Compound; Space group; Case; experimental value; Method; Result
trigonal Mg3Zn3Se4Te2; P3m1; -; -; r2SCAN meta-GGA; calculated smallest direct gap 1.497 eV
monoclinic Rb2TeBr2Cl2I2; C2/m; -4.5% uniaxial deformation along [010]; -; r2SCAN meta-GGA; calculated smallest direct gap 2.260 eV
Mg2As2O7; C2/m; at 15 GPa; -; DFT-LDA; calculated smallest direct gap 4.074 eV
monoclinic BeMg3Te4; Cm; -1.5% uniaxial deformation along [010]; -; SCAN+rVV10; calculated smallest direct gap 2.729 eV
GaScGe2O7; C2; -; -; DFT-LDA; calculated smallest direct gap 3.459 eV
alpha-cristobalite germanium dioxide; -; +1.5% uniaxial deformation along [100]; unstrained GeO2 (rutile, P42/mnm): band gap = 4.6 eV (single crystal, spectroscopic ellipsometry); HISS; "calculated smallest direct gap 6.811 eV; energy relative to the unstrained cell 0.498 meV/atom; uniaxial stress, positive in tension 0.753 GPa"
Ca2BiSbO6; C2/m; on the lattice of Ba2BiSbO6; -; GGA-PBEsol; calculated smallest direct gap 2.360 eV
RbH2SI; Pmma; -; -; HSE06 hybrid DFT; calculated smallest direct gap 4.809 eV
trigonal Ac2NOCl; P3m1; -; -; HSE06 hybrid DFT; calculated smallest direct gap 3.401 eV
tetragonal ordered Hf0.5Ti0.5O2; I4_1md; +2.4% uniaxial deformation along [001]; -; HSE06 hybrid DFT; "calculated smallest direct gap 4.124 eV; energy relative to the unstrained cell 8.080 meV/atom; uniaxial stress, positive in tension 9.304 GPa"
scheelite-type lead tungstate; -; -; band gap = 3.9 eV (scheelite); r²SCAN+rVV10; calculated smallest direct gap 3.674 eV
monoclinic Tl5InS4; C2/m; -; -; HSE06 hybrid DFT; calculated smallest direct gap 1.747 eV
cubic SrCdYTaO6; F-43m; -; -; B3LYP; calculated smallest direct gap 4.166 eV
SbNS; P21/c; -; -; CAM-B3LYP; calculated smallest direct gap 4.376 eV
B1 lead telluride; -; +0.75% uniaxial deformation along [110]; unstrained PbTe (rocksalt, Fm-3m): smallest direct gap = 0.32 eV (300 K); HSE06 hybrid DFT; calculated smallest direct gap 1.220 eV
triclinic C18H10Cl2O2S2; P-1; pressure: 4 GPa; C18H10Cl2O2S2 (P-1) at ambient pressure: optical gap = 2.08 eV (295 K, optical spectroscopy); r²SCAN+D3(BJ); calculated smallest direct gap 1.276 eV
rhombohedral SrZnO2 (strontium zinc oxide); R-3m; (10-10) plane strained biaxially by +2%, remaining dimensions unchanged; SrZnO2 (Pnma): band gap = 3.95 eV (nanostructure, optical absorption edge); r2SCAN meta-GGA; calculated smallest direct gap 3.304 eV
monoclinic ordered Rb0.5K0.5Cu2Cl2I; Pm; +4.5% (100) biaxial strain; -; HSE06 hybrid DFT; "calculated smallest direct gap 3.419 eV; energy relative to the unstrained cell 2.903 meV/atom; mean in-plane stress, positive in tension 0.373 GPa"
monoclinic C3IN; P2_1/m; lattice fixed to that of C3BrN; -; DD-r²SCANH; calculated smallest direct gap 5.036 eV
tetragonal Cd2CuInS4; I-42m; lattice fixed to that of Mg2CuInS4; -; DD-r²SCANH; calculated smallest direct gap 1.730 eV
orthorhombic ZnTiO3 (zinc metatitanate); Cmc2_1; -; ZnTiO3 (R-3): band gap = 3.06 eV; HISS; "calculated smallest direct gap 4.858 eV; hole mass (harmonic mean over directions) 1.560 m_e"
NaAlAsH; P63mc; +2% uniaxial strain along [11-20], other dimensions held; -; rSCAN; calculated smallest direct gap 2.836 eV
Cu2ZrTe3; P21/m; -; -; HSE06+D3(BJ); calculated smallest direct gap 0.419 eV
Zr2TiPtS8; P2/m; +2.4% uniaxial strain along [010]; -; r²SCAN+D3(BJ); calculated smallest direct gap 0.702 eV